Q: What does r2SCAN+rVV10 give for a (100)-oriented surface of zinc citrate dihydrate (C12H14O16Zn3) (space group P-1) (ZnO termination above H)?
A: The filled surface states above valence top is 0.31 eV and the tensile surface stress averaged over directions is 0.1 N/m.

Task: estimate the r2SCAN+rVV10 result for C8H10N6O5 (space group P21).
Answer: energy above hull 392 meV/atom, cohesive energy 4.62 eV/atom and density 1.62 g/cm³

Q: What does r²SCAN give for Ce3InPt3Sn2 (space group Amm2)?
A: The resistivity times mean free path along worst axis is 78.0 ×10⁻¹⁶ Ω m².

Task: estimate the r²SCAN result for La4PdAu3 (space group Pmm2).
Answer: interband ε2 (0.5 eV) 63, interband ε2 (0.75 eV) 41, interband ε2 (1 eV) 29, interband ε2 (1.25 eV) 24, interband ε2 (1.5 eV) 19 and interband ε2 (2 eV) 11

Q: What does HSE06 with r2SCAN's spin-orbit shift give for monolayer SnO stacked on monolayer In2Se3-tet?
A: The theoretical lower sheet's gap is 1.50 eV and the theoretical upper sheet's gap is 3.96 eV.

Q: What does r2SCAN+rVV10 shifted to the HSE06 gap give for F4In (space group C2/m)?
A: The refractive index at 589 nm (at 32° from c) is 1.39, the refractive index at 589 nm (along b) is 1.41 and the refractive index at 589 nm (at 23° from a) is 1.50.

Task: estimate the r²SCAN result for Al2Hf (space group Fd-3m).
Answer: formation energy -0.5 eV/atom

Q: What does DD-RSH-CAM give for phosphorus on the fluorine site in FPSrZn (space group P4/nmm)?
A: The transition level above valence band (+2/0) is 0.79 eV and the transition level below conduction band (+2/0) is 1.46 eV.

Task: estimate the r2SCAN+rVV10 with HSE06 band edges result for a vacancy on the beryllium sublattice in BeTe4Zn3 (space group I-42m) (in the growth regime where the defect forms most readily).
Answer: formation energy with Fermi level at valence band top (charge +2) 2.22 eV, formation energy with Fermi level at valence band top (charge 0) 1.83 eV, formation energy with Fermi level at valence band top (charge -1) 2.02 eV and formation energy with Fermi level at valence band top (charge -2) 2.60 eV

Q: What does r²SCAN give for AuLaZn (space group P-6m2)?
A: The interband ε2 (3 eV) is 6.4 and the interband ε2 (5 eV) is 6.6.

Task: estimate the r²SCAN result for S3SnSr (space group Cmcm).
Answer: highest phonon frequency 353 cm-1, highest longitudinal phonon frequency at gamma 353 cm-1, mean phonon frequency 182 cm-1, Debye temperature of the mean phonon frequency 349 K, widest phonon gap 0 cm-1 and zero point energy 33.8 meV/atom

Task: estimate the r2SCAN shifted to the HSE06 gap result for Cs2RbCmF6 (space group Fm-3m).
Answer: onset of direct absorption at 10 per μm 7.79 eV, direct absorption at 589 nm 0.00 per μm and efficiency of an ideal solar cell 0.5 μm thick by direct absorption 0.0 %

Task: estimate the r²SCAN result for Al2BaPdPt (space group P4/nmm).
Answer: wavelength (dip in reflectance) 410 nm and reflectance (dip in reflectance) 31 %

Task: estimate the r²SCAN result for AlAuCaGa (space group C2/m).
Answer: mean Bader charge (Ca) 1.37 e, mean Bader charge (Au) -2.14 e, mean Bader charge (Ga) -0.19 e and mean Bader charge (Al) 0.96 e

Task: estimate the r²SCAN result for zinkosite (anhydrous zinc sulfate).
Answer: elongation of the equilibrium shape 1.21, flatness of the equilibrium shape 1.23, share of the equilibrium shape on its main form of face 44 %, mean surface energy of the equilibrium shape 0.52 J/m², formation energy of a 5 nm particle -1.517 eV per atom and sphericity of the equilibrium shape 0.912

Q: What does r²SCAN give for HfIr2Pt (space group P4/mmm)?
A: The elastic constant (C11) is 467 GPa, the elastic constant (C12) is 182 GPa, the elastic constant (C13) is 209 GPa, the elastic constant (C33) is 444 GPa, the elastic constant (C44) is 210 GPa and the elastic constant (C66) is 201 GPa.

Task: estimate the GGA-PBEsol result for scheelite-type BaMoO4 (space group I41/a) (-1.5% biaxial strain in the (001) plane).
Answer: lowest optical phonon at the zone centre (negative if imaginary) 71.88 cm⁻¹, mean electronic relative permittivity 3.695, long-wavelength refractive index (mean over directions) 1.922 and birefringence (extraordinary less ordinary index) -0.004

Q: What does PET-OMat-S (machine-learned potential) give for HfMnSb2 (space group P-3m1) (remark: without LO-TO splitting)?
A: The highest zone-center phonon is 207 cm-1.

Task: estimate the r2SCAN+rVV10 result for C8H6ClI (space group P1).
Answer: distance to the next valence band 0.06 eV

Q: What does r2SCAN+rVV10 give for BeBr4NaRb (space group P21/m)?
A: The theoretical band gap is 5.0 eV.

Task: estimate the r²SCAN result for BaGaLaO4 (space group P212121) (evaluated at temperature T = 300 K).
Answer: lattice thermal conductivity 2.0 W/(m K), isotopically pure lattice thermal conductivity 2.0 W/(m K), lattice thermal conductivity in 100 nm grains 1.6 W/(m K), lattice thermal diffusivity 0.91 mm²/s, isochoric heat capacity 2.25 MJ/(m³ K) and heat capacity weighted anharmonic linewidth percent of frequency 3.1

Task: estimate the r²SCAN result for the inner-shell 2p electrons of Si atoms in calcio-olivine (C2S) (reference: silicon, in space group 227).
Answer: binding energy from the valence band top 98.91 eV, binding energy shift 0.12 eV, initial state part of the shift -2.13 eV and screening part of the shift 2.26 eV

Q: What does HSE give for a vacancy on the oxygen sublattice in O15Pd5Sr6 (space group C2) (multiplicity 4, Wyckoff letter c, fractional position 0.14, 0.85, 0.85)?
A: The transition level above valence band (+1/0) is 0.69 eV, the transition level below conduction band (+1/0) is 1.86 eV, the transition level above valence band (0/-1) is 1.53 eV and the transition level below conduction band (0/-1) is 1.02 eV.

Q: What does r2SCAN+rVV10 give for Au2Ba2P (space group C2/m)?
A: The mean interband ε2 from 800 to 2500 nm is 9.7.

Q: What does HSE give for K2NiF4-type barium orthoplumbate?
A: The theoretical band gap is 2.4 eV.
Experimentally, Ba2PbO4 (I4/mmm) has a band gap of 1.45 eV (powder, diffuse reflectance).

Task: estimate the r²SCAN result for Nb5P6Ta (space group Amm2).
Answer: volume 16 Å³/atom

Q: What does PET-OMat-S (machine-learned potential) give for Ag4Al2MnZn (space group P4/mmm)?
A: The elastic constant C44 is 50.95 GPa, the highest zone-centre vibration of the computed cell is 225.1 cm⁻¹, the Poisson's ratio (Hill average) is 0.370, the longitudinal speed of sound in a polycrystal is 4.070 km/s, the transverse speed of sound in a polycrystal is 1.850 km/s and the elastic Debye temperature is 244.8 K.

Task: estimate the r²SCAN result for CuS2Y (space group P2/m) (evaluated at temperature T = 300 K).
Answer: median free path (heat carriers) 37 nm, median speed (heat carriers) 2.6 km/s and median lifetime (heat carriers) 11 ps

Task: estimate the r2SCAN+rVV10 result for InLiTe4Zn2 (space group I-42m).
Answer: lattice thermal conductivity in its best direction at 300 K by the Boltzmann equation in r2SCAN 7.14 W/(m K)

Task: estimate the mBJ result for AuCu3S2 (space group R32) (ε_[0001] = +3%, uniaxial).
Answer: theoretical band gap 1.5 eV

Task: estimate the TM result for Hf3S5Te (space group P3m1).
Answer: density of states within about 0.2 eV of the Fermi level 0.203 states/eV per atom

Q: What does r2SCAN+rVV10 with HSE06 band edges give for monoclinic InTaO4(010) with a trigonal Ge2As2Te5(0001) overlayer?
A: The valence offset (film less substrate) is 2.67 eV and the conduction offset (film less substrate) is -2.24 eV.